Computed values

compound, symmetry, case, experiment, method, result
Ba2NH, "P6_3/mmc, hexagonal", -, -, r2SCAN+rVV10, magnetic moment 0.00 μB/atom
perovskite CaZrS3, -, -, -, r2SCAN+rVV10, volume per atom 22.0 A^3/atom
RuCoPtNi, P4mm, -, -, WC, calculated VBM–CBM gap 0.00 eV
rhombohedral perovskite CsGeI3, -, -, -, r2SCAN+rVV10, crystal density 4.63 g/cc; energy above the convex hull of competing phases -28 meV per atom; E_coh per atom 2.77 eV per atom
NiVO3, "C2, monoclinic", -, -, r2SCAN+U, crystal density 5.33 g/cc; energy above the convex hull of competing phases 53 meV per atom
WSiC2, "P-4m2, tetragonal", -, -, rSCAN, electronic DOS in a window of about ±0.2 eV centered on the Fermi energy 0.668 states/eV per atom; avg. Fermi velocity vF 4.049 10⁵ m/s
ε-VO(PO4), "Cc, monoclinic", -, VO(PO4) (Pnma): volume = 11.87 Å³/atom (diffraction), r2SCAN+U, volume per atom 11.7 A^3/atom
KScTe2, "R-3m, rhombohedral", -, -, LDA, lowest ω_opt(Γ) (< 0 if imaginary) 97.18 1/cm
zinc-blende CdS, F-43m, +2% biaxial strain in the (111) plane, -, Stillinger-Weber (force field), elastic strain energy 8.295 meV per atom; avg. in-plane stress (+ = tension) 2.601 GPa
SiSe2, I-42d, -, -, GGA-PBE, lowest ω_opt(Γ) (< 0 if imaginary) 62.31 1/cm
Ge2Cl, "P-3m1, trigonal", start: r²SCAN, -, GW (G0W0 from r2SCAN), calculated VBM–CBM gap 1.26 eV
Ho2InGe2, P4/mbm, -, -, "PBEsol, Reuss's bound at 300 K", Reuss lower bound on the bulk modulus at room temperature from GGA-PBEsol 72.2 GPa
SrGaSiH, "P3m1, trigonal", -, volume = 19.00 Å³/atom (diffraction), CHGNet 0.3.0 (machine-learned potential), volume per atom 19.4 A^3/atom
AlBrCl4, "P2/c, monoclinic", -, -, rev-vdW-DF2, magnetic moment 0.00 μB/atom
antiperovskite Fe3RhN, -, -, "saturation moment per atom = 1.66 μB (powder, saturation magnetisation)", r²SCAN, magnetic moment 1.92 μB/atom
CsPH2, P21/m, "gap: G0W0, wavelength: 589, thickness: 500", -, "r2SCAN with independent particles and G0W0's gap, where absorption reaches 1 per μm", photon energy at α = 1 × 10⁴ cm⁻¹ 4.28 eV
Rb2KLuBr6, Pc, -, -, HSE, calculated VBM–CBM gap 5.76 eV
hexagonal ZnS, -, -, "ZnS (phase not stated): electronic permittivity = 5.2, refractive index = 2.36 (Ag-activated scintillator); ZnS (wurtzite, P63mc): size of the birefringence = 0.02", r2SCAN+D4, lowest ω_opt(Γ) (< 0 if imaginary) 71.05 1/cm; average high-frequency dielectric constant 5.384; long-wavelength index of refraction (isotropic average) 2.320; birefringence (ne − no) 0.024
K3TaS4, "P-43m, cubic", -, -, r2SCAN+rVV10, crystal density 1.54 g/cc; E_coh per atom 4.26 eV per atom
Sr2PbSe3, "P-3m1, trigonal", -, -, r2SCAN+rVV10, crystal density 5.71 g/cc; energy above the convex hull of competing phases 16 meV per atom; E_coh per atom 4.32 eV per atom
Cd2(AsO4)F, C2/c, -, -, r²SCAN, calculated Kane parameter Ep for the transition across the lowest direct bandgap 0.00 eV
LiNiCl3, R3c, -, -, r²SCAN, magnetic moment 0.00 μB/atom
half-Heusler TaCoSn, "F-43m, cubic", -, -, GGA-PBEsol, conduction-band effective mass 1.20 mₑ
cubic BAs, "F-43m, cubic", (001) plane strained biaxially by -1.5%, -, r²SCAN, mh* (harmonic average over directions) 0.216 mₑ; elastic strain energy 6.965 meV per atom; avg. in-plane stress (+ = tension) -5.220 GPa
La2YIn, "P4/mmm, tetragonal", -, -, r²SCAN, formation enthalpy -0.36 eV per atom
TaAs2S2, "P3m1, trigonal", -, -, r2SCAN+D3, volume per atom 20.6 A^3/atom
Ba2WO5, "P4mm, tetragonal", -, "Ba2WO5 (Pnma): band gap = 3.9 eV (powder, UV-vis diffuse reflectance)", HSE, calculated smallest direct gap 4.72 eV
TiCoCu2, P4mm, +0.5% biaxial strain in the (001) plane, -, r²SCAN, electronic DOS g(EF) 0.452 states/eV per atom; avg. Fermi velocity vF 3.504 10⁵ m/s
SrYOs3Si3, P4/nmm, -, -, r²SCAN, crystal density 9.16 g/cc; E_coh per atom 6.13 eV per atom; N(EF) 0.54 per eV per atom
TaNb2C3, P-3m1, -, -, GGA-PBEsol, lowest ω_opt(Γ) (< 0 if imaginary) 125.3 1/cm; basal-plane ρe-ph at room temperature 18.97 μΩ-cm; c-axis resistivity due to electron-phonon scattering at room temperature 19.10 μΩ-cm; EPC constant λ 0.767; electronic MFP λe (T = 300 K) 4.248 nm
AlB2-type ZrB2, -, -, -, GGA-PBEsol, c-axis resistivity scaling figure of merit (ρ0λ) 24.35 10⁻¹⁶ Ω m²
Hg2W2TeSe3, "P3m1, trigonal", -, -, r2SCAN+rVV10, crystal density 10.13 g/cc; energy above the convex hull of competing phases 58 meV per atom; E_coh per atom 3.94 eV per atom